{"formula": "Ag2NiAl4", "sg": "R-3m", "xc": "PBEsol+DMFT", "calculated VBM–CBM gap [eV]": 0.00}
{"formula": "Ba2SrO3", "sg": "Immm", "case": "Vac_O, site 4j at 0.5 0 0.15, in the growth that favours it most", "xc": "r2SCAN with HSE06 band edges", "remark": "further charges may be stable", "formation energy at the VBM for charge state +2 [eV]": -4.68, "formation energy at the VBM for charge state +1 [eV]": -2.48}
{"formula": "ordered Sc0.5Al0.5N", "sg": "Pmc2_1", "case": "C_N, site 2a at 0 0.18 0.56", "xc": "r2SCAN with HSE06 band edges", "zero-phonon line for electron capture in charge state 0 [eV]": 2.57, "reorganization energy for electron capture by the q = 0 defect [eV]": 0.62, "mean energy of the phonons coupled to electron capture by a center of charge 0 [meV]": 66, "HR factor S, lower limit (e⁻ capture, charge state 0)": 9.3, "configuration-coordinate crossing-point barrier for electron capture by the 0 charge state [eV]": 1.54, "photoluminescence peak energy for radiative recombination of a conduction-band electron with the defect in charge state 0 [eV]": 1.95}
{"formula": "zinc-blende Ge0.5Si0.5", "sg": "F-43m", "case": "Pt_Ge, in the growth that favours it most", "xc": "r2SCAN with HSE06 band edges", "formation energy at the VBM for charge state +2 [eV]": 1.60, "formation energy at the VBM for charge state +1 [eV]": 1.21, "formation energy at the VBM for charge state 0 [eV]": 1.29, "formation energy at the VBM for charge state -1 [eV]": 2.04, "formation energy at the VBM for charge state -2 [eV]": 3.11}
{"formula": "CoPt5Ni2", "sg": "I4/mmm", "xc": "r2SCAN", "mass density [g/cm³]": 17.22, "average nearest-neighbour interatomic distance [Å]": 2.690, "unit cell dimension a [Å]": 5.429, "length of lattice vector c [Å]": 7.537, "mean Co–neighbor distance (12 nearest neighbors) [Å]": 2.698, "mean Pt–neighbor distance (12 nearest neighbors) [Å]": 2.698}
{"formula": "rock-salt sodium fluoride", "case": "+0.8% biaxial strain in the (001) plane", "xc": "PBEsol", "cell volume per atom [Å³ per atom]": 12.5, "experiment": "unstrained NaF (Fm-3m): volume 12.44 Å³/atom (303 K, diffraction)"}
{"formula": "Pd2Ge3", "sg": "Pnma", "xc": "r2SCAN", "calculated VBM–CBM gap [eV]": 0.00}
{"formula": "V2NiRu", "sg": "P4/mmm", "xc": "r2SCAN", "density of states at the Fermi energy [per eV per atom]": 0.91}
{"formula": "MnCo5Ga2", "sg": "I4/mmm", "xc": "r2SCAN", "average partial charge on manganese by Bader partitioning [e]": 0.52, "average partial charge on cobalt by Bader partitioning [e]": -0.19, "average partial charge on gallium by Bader partitioning [e]": 0.23}
{"formula": "monocalcium aluminate", "sg": "P2_1", "xc": "r2SCAN", "refractive index for light polarized along the b axis": 1.664, "experiment": "CaAl2O4 (P21/c): refractive index 1.643 (at 589 nm, single value)"}
{"formula": "TiVW14", "sg": "Cmmm", "xc": "r2SCAN", "ε_2^inter(0.5 eV)": 43, "ε_2^inter(0.75 eV)": 34, "ε_2^inter(1 eV)": 35, "ε_2^inter(1.25 eV)": 36, "ε_2^inter(1.5 eV)": 32, "ε_2^inter(2 eV)": 25}
{"formula": "SrMg6In2", "sg": "P4/mmm", "xc": "r2SCAN", "incompressibility [GPa]": 39}